Simulation summary

r2SCAN shifted to the HSE06 gap predicts that CuMg2IrO6 (space group No. 1) has a refractive index at long wavelengths of 3.21, an electronic permittivity of 10.3, a birefringence at long wavelengths of 0.657, a birefringence at 589 nm of 1.170 and an onset of direct absorption at 1 per μm of 1.69 eV.
r2SCAN+U+rVV10 shifted to the HSE06 gap predicts that V2Cl3F (space group No. 12) has a refractive index at long wavelengths of 1.76, an electronic permittivity of 3.11, a refractive index at 589 nm of 1.79, a birefringence at long wavelengths of 0.051, a birefringence at 589 nm of 0.058 and a Abbe number of 39.
r2SCAN+rVV10 shifted to the HSE06 gap predicts that K2BiAlTe4 (space group No. 121) has a refractive index at long wavelengths of 2.88, an electronic permittivity of 8.31, a refractive index at 589 nm of 3.44, a birefringence at long wavelengths of 0.532, a birefringence at 589 nm of 0.576 and an onset of direct absorption at 1 per μm of 1.86 eV.
r2SCAN+rVV10 shifted to the HSE06 gap predicts that C21H16OS (space group P-1) has a refractive index at long wavelengths of 1.89, an electronic permittivity of 3.57, a refractive index at 589 nm of 1.98, a birefringence at long wavelengths of 0.542, a birefringence at 589 nm of 0.683 and a Abbe number of 12.
r2SCAN shifted to the HSE06 gap gives Na2Ti4O9 (space group C2/m) a refractive index at long wavelengths of 2.03, an electronic permittivity of 4.11, a refractive index at 589 nm of 2.08, a birefringence at long wavelengths of 0.081, a birefringence at 589 nm of 0.084 and a Abbe number of 26.
r2SCAN+U+rVV10 shifted to the HSE06 gap gives C4H8MnN2O6 (space group No. 15) a refractive index at long wavelengths of 1.59, an electronic permittivity of 2.53, a refractive index at 589 nm of 1.61, a birefringence at long wavelengths of 0.226, a birefringence at 589 nm of 0.240 and a Abbe number of 47.
In the lab, BPO4 (I-4) shows a refractive index of 1.597 (high-cristobalite type, at 589 nm, mean index), an electronic permittivity of 2.7 (tetragonal I-4, single crystal, in the basal plane, 300 K, FTIR reflectivity) and a size of the birefringence of 0.0052 (at 1014 nm). r2SCAN shifted to the HSE06 gap predicts that cristobalite-like BPO4 has a refractive index at long wavelengths of 1.58, an electronic permittivity of 2.48, a refractive index at 589 nm of 1.58, a birefringence at long wavelengths of 0.012, a birefringence at 589 nm of 0.013 and a Abbe number of 100.
r2SCAN+rVV10 shifted to the HSE06 gap predicts that Ba2Mg2Sb3 (space group No. 12) has a refractive index at long wavelengths of 3.14, an electronic permittivity of 9.85, a refractive index at 589 nm of 3.59, a birefringence at long wavelengths of 0.213, a birefringence at 589 nm of 0.340 and an onset of direct absorption at 1 per μm of 0.94 eV.
r2SCAN+rVV10 shifted to the HSE06 gap gives KAgBeBr4 (space group P21/m) a refractive index at long wavelengths of 1.84, an electronic permittivity of 3.39, a refractive index at 589 nm of 1.88, a birefringence at long wavelengths of 0.038, a birefringence at 589 nm of 0.040 and a Abbe number of 35.
r2SCAN+rVV10 shifted to the HSE06 gap predicts that YBr2F (space group No. 71) has a refractive index at long wavelengths of 1.77, an electronic permittivity of 3.14, a refractive index at 589 nm of 1.81, a birefringence at long wavelengths of 0.213, a birefringence at 589 nm of 0.237 and a Abbe number of 32.
r2SCAN shifted to the HSE06 gap gives CsK2PuF6 (space group R3) a refractive index at long wavelengths of 1.43, an electronic permittivity of 2.05, a refractive index at 589 nm of 1.44, a birefringence at long wavelengths of 0.008, a birefringence at 589 nm of 0.008 and a Abbe number of 71.
r2SCAN+rVV10 shifted to the HSE06 gap gives CsRbHfSe3 (space group No. 15) a refractive index at long wavelengths of 2.18, an electronic permittivity of 4.73, a refractive index at 589 nm of 2.34, a birefringence at long wavelengths of 0.204, a birefringence at 589 nm of 0.311 and a Abbe number of 7.7.